Experiment gives ZnTe (F-43m) at ambient pressure a standard entropy of 82.12 J/(mol K) (298 K, from fit to measured heat capacities, calorimetry). Experiment gives ZnTe (sphalerite, F-43m) at ambient pressure a heat capacity of 51 J/(mol K) (298 K). According to PBEsol, ZnTe (at 1.5 GPa) has a C_p(300 K) of 48.12 J/(mol K) and an entropy at 298.15 K of 80.90 J/(mol K).

At the PBEsol level, IrHg2 in P4/mmm shows a lowest zone-center optical phonon frequency (negative if imaginary) of 68.93 cm⁻¹, an average linear thermal expansion coefficient at 300 K of 8.341 10⁻⁶/K, an in-plane (⊥ c) coefficient of linear thermal expansion at 300 K of 9.104 10⁻⁶/K, a linear thermal expansivity along c at 300 K of 6.815 10⁻⁶/K, a macroscopic Grüneisen parameter at 300 K of 1.651 and a C_p(300 K) of 74.76 J/(mol K).

According to r2SCAN+rVV10, harmonic, tetragonal Ca4SbAsO in I4mm has a first phonon band gap edge ratio from r2SCAN (upper/lower, 1 when there is no gap) of 1.06, a r2SCAN zero-point vibrational energy of 34.7 meV atom⁻¹ and a S_vib(298 K, r2SCAN) of 224.0 J/(mol K).

According to PET-OMAD-S (machine-learned potential), EuGe2-type SrGe2 has a lowest zone-center optical phonon frequency (negative if imaginary) of 120.7 cm⁻¹, an average linear thermal expansion coefficient at 300 K of 12.48 10⁻⁶/K, an in-plane (⊥ c) coefficient of linear thermal expansion at 300 K of 39.59 10⁻⁶/K, a linear thermal expansivity along c at 300 K of -41.75 10⁻⁶/K, a macroscopic Grüneisen parameter at 300 K of 1.089 and a C_p(300 K) of 72.78 J/(mol K).

According to PBEsol, quasi-harmonic to first order, at constant pressure, Cd2(CN2)F2 in P2/m has a C_p at 300 K (PBEsol) of 137.9 J/(mol K).

According to PBEsol, Heusler ScPd2Ga has a lowest zone-center optical phonon frequency (negative if imaginary) of 97.90 cm⁻¹, an average linear thermal expansion coefficient at 300 K of 14.95 10⁻⁶/K, a macroscopic Grüneisen parameter at 300 K of 2.543, a C_p(300 K) of 100.20 J/(mol K) and an entropy at 298.15 K of 155.80 J/(mol K).

When Pd (Fm-3m) is measured, the linear thermal expansion coefficient is 11.8 10⁻⁶/K (296 K, annealed), the Grüneisen parameter is 2.23 (fcc, 298 K, from expansion, compressibility and heat capacity), the heat capacity is 26 J/(mol K) (fcc, 298 K) and the standard entropy is 8.9 cal/(mol K) (298 K). At the PBEsol level, Pd shows an average linear thermal expansion coefficient at 300 K of 10.30 10⁻⁶/K, a macroscopic Grüneisen parameter at 300 K of 2.210, a C_p(300 K) of 25.60 J/(mol K) and an entropy at 298.15 K of 35.88 J/(mol K).

At the PET-OMAD-S (machine-learned potential) level, rock salt YSb in Fm-3m shows an average linear thermal expansion coefficient at 300 K of 10.45 10⁻⁶/K, a macroscopic Grüneisen parameter at 300 K of 1.484, a C_p(300 K) of 49.00 J/(mol K) and an entropy at 298.15 K of 78.80 J/(mol K).

According to r2SCAN+rVV10, quasi-harmonic to first order, at constant pressure, with the electrons' part, if any, tetragonal EuTe2 in P4/nmm has a heat capacity at constant pressure at 300 K (r2SCAN) of 78.9 J/(mol K).

At the a learned potential, harmonic, at constant volume, on a structure that the potential relaxed and DFT didn't level, tetragonal Ti4N5 in I4/m shows a harmonic heat capacity at 298 K by a learned potential of 160.2 J/(mol K).

According to PET-OMAD-S (machine-learned potential), tetragonal AlInSb2 in P-4m2 has an average linear thermal expansion coefficient at 300 K of 1.414 10⁻⁶/K, a macroscopic Grüneisen parameter at 300 K of 0.159, a C_p(300 K) of 94.16 J/(mol K) and an entropy at 298.15 K of 154.68 J/(mol K).

According to r2SCAN+rVV10, harmonic, at constant volume, trigonal LiSr2Mg2N3 in P3m1 has a C_V(298 K) from r2SCAN harmonic phonons of 162.4 J/(mol K).

According to PBEsol, cubic HfTi3Ni4Sn4 in P-43m has an average linear thermal expansion coefficient at 300 K of 8.368 10⁻⁶/K, a macroscopic Grüneisen parameter at 300 K of 1.559, a C_p(300 K) of 281.3 J/(mol K) and an entropy at 298.15 K of 358.9 J/(mol K).

At the PET-OMAD-S (machine-learned potential) level, C15 YNi2 shows a lowest zone-center optical phonon frequency (negative if imaginary) of 126.8 cm⁻¹, an average linear thermal expansion coefficient at 300 K of 14.53 10⁻⁶/K, a macroscopic Grüneisen parameter at 300 K of 1.991, a C_p(300 K) of 72.81 J/(mol K) and an entropy at 298.15 K of 100.50 J/(mol K).

According to r2SCAN, harmonic, at constant volume, orthorhombic BeSi2O5 in Ccc2 has a C_V(298 K) from r2SCAN harmonic phonons of 115.2 J/(mol K).

At the self-consistent phonons (a learned potential corrected by r2SCAN, on DFT's structure as the potential relaxed it when warm) level, tetragonal RaGaReN4 in I-4 (temperature: 300) shows a F_vib(300 K, SCPH, r2SCAN-corrected MLIP) of 25.7 meV atom⁻¹, a vibrational entropy at 300 K from SCPH with an r2SCAN-corrected machine-learning potential of 175.7 J/(mol K) and a degree of anharmonicity σ at 300 K from SCPH with a machine-learned potential corrected to r2SCAN, neglecting zero-point vibrations of 0.23.

Experimentally, CaWO4 (I41/a) has a heat capacity of 114.14 J/(mol K) (single crystal, 298 K) and a standard entropy of 126.4 J/(mol K) (298.15 K, evaluated compilation). Experimentally, CaWO4 (scheelite, I41/a) has a linear thermal expansion coefficient of 14.1 10⁻⁶/K (polycrystal, 298 to 1123 K, dilatometry). Experimentally, CaWO4 (tetragonal, I41/a) has a Grüneisen parameter of 1.177 (293 K, Hill average of single-crystal elastic constants). At the PET-OMAD-S (machine-learned potential) level, tetragonal CaWO4 in I4_1/amd shows a lowest zone-center optical phonon frequency (negative if imaginary) of 65.43 cm⁻¹, an average linear thermal expansion coefficient at 300 K of 8.569 10⁻⁶/K, a macroscopic Grüneisen parameter at 300 K of 0.923, a C_p(300 K) of 116.10 J/(mol K) and an entropy at 298.15 K of 144.12 J/(mol K).

At the a learned potential, harmonic, at constant volume, on a structure that the potential relaxed and DFT didn't level, HgTlSi5As3 in P3m1 shows a harmonic heat capacity at 298 K by a learned potential of 219 J/(mol K).

At the a learned potential, harmonic, on a structure that the potential relaxed and DFT didn't level, rhombohedral RbBaCuC4 in R3m shows a first phononic band gap edge ratio from a machine-learned interatomic potential (upper/lower, 1 when there is no gap) of 1.18, an E_ZP (ML potential) of 67.5 meV atom⁻¹ and a harmonic lattice entropy at 298 K from ML force field phonons of 228.9 J/(mol K).

At the PET-OMAD, anharmonic (SCPH), on a structure that the potential relaxed and DFT didn't level, KAgTe in Pnma (temperature: 600) shows a vibrational entropy at 600 K from SCPH with a machine-learning potential of 192.9 J/(mol K) and an onset temperature of phonon stability (SCPH, ML potential) of 0.0 K.

At the PET-MAD, harmonic (on a structure that the potential relaxed and DFT didn't) level, orthorhombic KZn4As3 in Cmcm shows a first phononic band gap edge ratio from a machine-learned interatomic potential (upper/lower, 1 when there is no gap) of 1, an E_ZP (ML potential) of 23.8 meV atom⁻¹, a harmonic lattice entropy at 298 K from ML force field phonons of 324.0 J/(mol K) and a harmonic heat capacity at 298 K by a learned potential of 192.0 J/(mol K).

At the PET-OMAD-S (machine-learned potential) level, L12 ScIn3 shows a lowest zone-center optical phonon frequency (negative if imaginary) of 89.80 cm⁻¹, an average linear thermal expansion coefficient at 300 K of 14.65 10⁻⁶/K, a macroscopic Grüneisen parameter at 300 K of 1.511, a C_p(300 K) of 98.92 J/(mol K) and an entropy at 298.15 K of 167.32 J/(mol K).

According to PBEsol, harmonic, at constant volume, PdSnS in P213 has a harmonic lattice specific heat at 298 K computed with the PBEsol functional of 69.6 J/(mol K).

According to PBEsol, harmonic, hexagonal KBe2H5 in P6mm has an upper bound over lower bound of the lowest phononic bandgap from DFT-PBEsol (taken as 1 without a gap) of 1.32, a PBEsol zero-point energy of 152.0 meV atom⁻¹, a vibrational entropy at 298 K (PBEsol) of 96.0 J/(mol K) and a harmonic lattice specific heat at 298 K computed with the PBEsol functional of 94.4 J/(mol K).